Crystal  Space group  System  experiment  Functional  Remark  Highest phonon wavenumber at q = 0 (without LO–TO splitting) [cm^-1]
YZr2N3  P-3m1, trigonal  -  -  PET-OMat-S (machine-learned potential)  without LO-TO splitting  475
PbTe  P63/mmc  -1.2% biaxial strain in the (11-20) plane  unstrained PbTe (rock salt, Fm-3m): highest zone-centre phonon 18 cm⁻¹ (5 K, optical spectroscopy)  rev-vdW-DF2  without LO-TO splitting  105
Ba4BiSbO  I4mm, tetragonal  -  -  r2SCAN+rVV10  without LO-TO splitting  229
TaTiVMo5  I4mm, tetragonal  -  -  PET-OMat-S (machine-learned potential)  without LO-TO splitting  295
InGa3AlN5  R3m, rhombohedral  -  -  PET-OMat-S (machine-learned potential)  without LO-TO splitting  746
Sn2PbSi5  P-42m, tetragonal  -0.75% [001] uniaxial strain  -  HSE06  without LO-TO splitting  437
Mg2Nb2Ti  I4/mmm, tetragonal  -  -  PBEsol  without LO-TO splitting  250
C18H16N14O2Zn  P-1, triclinic  -  -  r2SCAN+rVV10  without LO-TO splitting  3357
ZrSiC2  P3m1, trigonal  under 2.5 GPa  -  PBEsol  without LO-TO splitting  778
Ca2La4CoNi3  Cm, monoclinic  +2% biaxial strain in (001), no Poisson relaxation  -  PET-OMat-S (machine-learned potential)  without LO-TO splitting  150
Mg2Zn3S4Se  I-4m2, tetragonal  -  -  PET-OMat-S (machine-learned potential)  without LO-TO splitting  386
B2PAs  P-4m2, tetragonal  +1.5% equibiaxial strain in (100)  -  PET-OMat-S (machine-learned potential)  without LO-TO splitting  730
CaPdO3  P6322  -  -  PBEsol  without LO-TO splitting  609
chalcopyrite ZnSnP2  I-42d  -  -  PBEsol  without LO-TO splitting  350
BaV2PdO8  P-3, trigonal  +2% biaxial strain in (11-20), no Poisson relaxation  -  PBEsol  without LO-TO splitting  925
CdSb-type zinc monoantimonide  -  -  highest zone-centre phonon 195 cm⁻¹ (orthorhombic, single crystal, infrared reflectivity)  r²SCAN  without LO-TO splitting  196